Q: What does r2SCAN give for Cs2AlP3O10 in P21/c, monoclinic?
A: The Al-site V_zz is 0.39 ×10²¹ V/m², the Al quadrupolar asymmetry parameter η_Q is 0.78, the magnitude of C_Q(Al) is 1.37 MHz and the highest nuclear quadrupole resonance frequency of aluminum is 0.377 MHz.

Experiment gives Mn5SiB2 (I4/mcm) a band gap of 0 eV (metallic, no gap).
Q: What does r²SCAN+DMFT at 600 K with U = 6.7 eV and a fixed double counting, paramagnetic give for Mn5SiB2 in I4/mcm, tetragonal (u: 6.7, double counting: fixed, bands: r2scan, kelvin: 600)?
A: The DMFT bandgap E_g in the PM phase is 0.0 eV, the largest screened local moment along one axis from paramagnetic DMFT is 1.32 μB and the largest equal-time local moment along one axis in DMFT is 2.26 μB.

Task: estimate the r2SCAN result for ZnGa2Se2S2 in C2, monoclinic.
Answer: energy above hull (E_hull) 6 meV per atom, atomisation energy per atom 3.41 eV atom⁻¹ and crystal density 4.48 g/cm3

Q: What does r2SCAN give for Ru3IrGa4 in Pmmm, orthorhombic?
A: The reflection dip wavelength λ_dip is 650 nm and the R at the reflectance dip is 29 %.

Task: estimate the r2SCAN result for the 119Sn Mössbauer spectrum of La3AlSn2 in Pnma.
Answer: average Mössbauer isomer shift (IS) referenced to CaSnO3 or SnO2 1.85 mm/s

Q: What does PET-MAD-S 1.6 (machine-learned potential) give for ZnIn6SiN8 in P-42m?
A: The softest optical mode frequency at q = 0 (negative if unstable) is 91.33 cm⁻¹, the orientation-averaged phonon thermal conductivity at 300 K is 33.28 W m-1 K-1, the lattice thermal conductivity perpendicular to the c axis at 300 K is 33.58 W m-1 K-1, the c-axis κ_lat at 300 K is 32.69 W m-1 K-1 and the average lattice thermal conductivity of the isotopically pure crystal at 300 K is 33.76 W m-1 K-1.

Q: What does r2SCAN give for SrMgAg2Al in I-4m2, tetragonal?
A: The (ρλ)_max (worst transport axis) is 21.0 ×10⁻¹⁶ Ω m².

In experiments on unstrained Sc6WO12 (R-3), the volume is 11.64 Å³/atom (diffraction).
Task: estimate the PET-OMAD-S+D3(BJ) (machine-learned potential) result for Sc6WO12 in R-3, rhombohedral (-2.4% biaxial strain in the (0001) plane).
Answer: average volume per atom 10.7 Å³ per atom

Q: What does r2SCAN give for MgZr6N in P-1?
A: The C44 is 43.7 GPa, the C55 is 28.9 GPa, the C66 is 37.2 GPa, the C14 is 4.0 GPa, the C15 is -4.3 GPa and the C16 is 4.8 GPa.

Q: What does r²SCAN+rVV10 give for RuNb2O7 in P21, monoclinic?
A: The average volume per atom is 11.8 Å³ per atom.

Q: What does r2SCAN give for IrGaGe2 in Cmcm, orthorhombic?
A: The interband part of Im ε(ω) at a photon energy of 0.5 eV is 20, the interband part of Im ε(ω) at a photon energy of 0.75 eV is 22, the interband part of Im ε(ω) at a photon energy of 1 eV is 16, the interband part of Im ε(ω) at a photon energy of 1.25 eV is 18, the interband part of Im ε(ω) at a photon energy of 1.5 eV is 23 and the interband part of Im ε(ω) at a photon energy of 2 eV is 22.

Q: What does r2SCAN give for BaSr7MnTi7O24 in R3m?
A: The crystal density is 5.31 g/cm3, the decomposition energy (negative if stable) is 8 meV per atom and the atomisation energy per atom is 6.31 eV atom⁻¹.